kappa-phase Zr9Mo4Ni by r²SCAN => ħω_p 1.91 eV, root-mean-square Fermi velocity 1.72 ×10⁵ m/s, λ × ρ0 26.3 ×10⁻¹⁶ Ω m², smallest intraband plasma frequency 1.79 eV, maximum plasma energy ħω_p 2.13 eV, ρ0λ along the best axis 22.0 ×10⁻¹⁶ Ω m²
Cu2O [Pn-3m], Cl on O's site next to Zn on Cu's site by HSE (remark: the host may rearrange around Cl_O–Zn_Cu(-1); the host may rearrange around Cl_O(-1)) => association energy for (Cl_O–Zn_Cu)′ from Cl_O′ + Zn_Cu^× (isolated defects minus complex) 0.88 eV
ScSeCl [#216] by r²SCAN => ΔEf -1.84 eV atom⁻¹
Cr3PoTe3 [#8] by r²SCAN => magnetization M 1.43 μB/atom
MgZrCl6 [#163] by r2SCAN+rVV10 => computed band gap 3.98 eV
delafossite silver indium oxide [#166] by GGA-PBEsol => mean atomic volume 14.7 Å³ per atom [experiment: volume 14.63 Å³/atom (diffraction)]
stannite Cu2CdSiTe4 [I-42m], temperature: 300 by GGA-PBEsol => lattice thermal conductivity along the most conductive direction at 300 K from the Boltzmann transport equation with PBEsol 5.65 W m-1 K-1, average lattice thermal conductivity of the isotopically pure crystal at 300 K (BTE, PBEsol) 5.37 W m-1 K-1, PBEsol-BTE ratio of four-phonon to total scattering for heat-transporting modes at T = 300 K 18.6 %, Λ50 (PBEsol phonon BTE, 300 K) 122.0 nm, phonon thermal conductivity in the a direction at 300 K from the BTE with PBEsol force constants 5.65 W m-1 K-1, PBEsol phonon thermal conductivity in the b direction at 300 K from Boltzmann transport theory 5.65 W m-1 K-1
Ti3Co4Al [#123] by r²SCAN => shear elastic modulus 101 GPa, Young's modulus 254 GPa, lateral contraction ratio ν 0.25, mass density 6.56 g/cm^3, inverse volume compressibility 169 GPa, A^U 0.05
LaHg3Al [I4mm], +1% biaxial strain in the (001) plane, other dimensions held by GGA-PBEsol => minimum optical phonon frequency ω_min at the Γ point (imaginary modes negative) 30.97 cm-1
LaY5Ag6 [Cmmm] by r²SCAN => real part of the dielectric constant at a wavelength of 633 nm -4.1, Im(ε) at 633 nm 7.6
AgIn5Te8 [#111], at T = 600 K by r2SCAN+rVV10 => κL ∥ a (within one 100 nm grain) 0.81 W m-1 K-1, b-axis κph within one 100 nm crystallite 0.81 W m-1 K-1, κL along c in a single 100 nm grain 0.39 W m-1 K-1
NaLi2InF6 [#146] by SevenNet-0 (machine-learned potential) => compression modulus 40 GPa
Cu2In2O5 [#33], (110)-oriented surface, O termination above Cu, InO (out of In2O) and InO3, from the bulk band edges by r²SCAN => surface IP 5.35 eV
Hf6N [#163] by r²SCAN => unsigned quadrupole coupling constant (QCC) of N 0.120 MHz, highest N NQR frequency 0.090 MHz
GaAl4AsSb4 [R3m], +3% biaxial strain in the (0001) plane, other dimensions held by GGA-PBEsol => E_strained − E_unstrained 19.29 meV/atom, mean biaxial stress (tension positive) 3.467 GPa
Ag12Al3Sn [#123] by r²SCAN => σ_abs/V for a small spherical nanoparticle in water at λ = 400–700 nm 23 μm²/μm³, σ_abs/V for a small spherical nanoparticle in water at λ = 700–1350 nm 2.0 μm²/μm³
bromine chloride [#63], biaxially strained by -0.5% in the (100) plane by r2SCAN+D3(BJ) (remark: doubtful: it relaxed to a cell whose proportions differ from the given one's by over 8%) => minimum optical phonon frequency ω_min at the Γ point (imaginary modes negative) 30.54 cm-1
Pd3Ag [#139] by r²SCAN => partial DOS of Pd 4d states at EF per eV and Pd atom 1.26, partial DOS of Ag 4d states at EF per eV and Ag atom 0.11
Zr10Ga3Bi3 [#189] by r²SCAN => ε2^inter(3 eV) 11, ε2^inter(5 eV) 12
NaAlAsH [#186], at 3 GPa by r²SCAN => static εr 9.1
Sr2MgGe2O7 [#113], conduction electrons by HSE06 + SOC => peak relaxation-time-normalized power factor at 300 K 2.7 ×10¹⁰ W/(m K² s), peak relaxation-time-normalized power factor at 600 K 7.4 ×10¹⁰ W/(m K² s), peak relaxation-time-normalized power factor at 900 K 14 ×10¹⁰ W/(m K² s)
ScNiPt4Ga2 [#123] by r²SCAN => wavelength at the reflectance minimum 440 nm, dip reflectivity R_dip 49 %
RbHf2Br9 [#13], at T = 300 K by r2SCAN+rVV10 => cutoff frequency for 50% of the phonon heat transport in 100 nm grains 19 cm-1, cutoff frequency for 90% of the phonon heat transport in 100 nm grains 168 cm-1
magnesium scandium sulfide thiospinel, Cl dopant on a S site, growth conditions giving the lowest defect formation energy by r2SCAN with HSE06 band edges => formation energy with the Fermi level at midgap -0.37 eV
BaRuSb2 [Cmcm] by r2SCAN+rVV10 => bare Drude plasma energy 3.66 eV, lowest unscreened intraband plasma energy over electric-field directions 2.92 eV, first (lowest) plasmon energy 12.57 eV, solar energy absorption of an opaque layer 49 %, luminous transmittance of a 10 nm thick film 36 %, spectral extent of optical hyperbolicity 0.00 eV
CsAmCl6 [#166] by r2SCAN+rVV10 => Am-projected spin moment magnitude from a calculation with spin-orbit coupling 4.45 Bohr magnetons
Ag2CdGeSe3Te [#8], uniaxial [100] strain of +0.5% by SOGGA => E_strained − E_unstrained 0.084 meV/atom, applied uniaxial stress (σ > 0 for tension) 0.218 GPa
KTlHfF6 [#163] by r2SCAN shifted to the HSE06 gap => direct-transition absorption onset at α = 1 × 10⁴ cm⁻¹ 6.06 eV, computed energy difference ΔE (absorption onset minus band gap) 0.02 eV, direct-transition absorption onset at α = 10 × 10⁴ cm⁻¹ 6.58 eV, direct contribution to the absorption coefficient at 589 nm 0.00 per μm, theoretical maximum power conversion efficiency of a 0.5 μm thick solar cell from direct absorption 0.0 %
Co9Al2Ga [#71] by SOGGA => DOS near EF (about ±0.4 eV) 1.184 states/eV per atom, spin polarisation near the Fermi level -63.76 %, largest on-site spin moment 1.669 Bohr magnetons, alloy formation enthalpy from the Fm-3m parent compounds Co3Al and Co3Ga -1.122 meV/atom
MgCdSnS3 [P3m1], +0.5% biaxial strain in the (11-20) plane by HSE => computed band gap 1.24 eV
Ca4BiSbO [#107] by HSE06 + SOC => intrinsic a-axis conductivity per unit relaxation time (σa/τ) at T = 600 K 9.4e-05 ×10¹⁸ per Ω m s, intrinsic a-axis conductivity per unit relaxation time (σa/τ) at T = 900 K 0.0059 ×10¹⁸ per Ω m s, σcc/τ at zero doping and T = 600 K 2.8e-05 ×10¹⁸ per Ω m s, σcc/τ at zero doping and T = 900 K 0.0020 ×10¹⁸ per Ω m s
Cu2ZnGeTe4(001)/cubic GeTe(100) heterointerface by r2SCAN+rVV10 with HSE06 band edges => band offset VBM(Cu2ZnGeTe4) − VBM(GeTe) -0.399 eV, band offset CBM(Cu2ZnGeTe4) − CBM(GeTe) -0.291 eV